Simulation summary

We ran PBEsol ΔSCF, scaled to measurement on NaGdS2 (R-3m) and found that its estimated energy of Ce³⁺'s lowest 4f-5d absorption is 2.63 eV.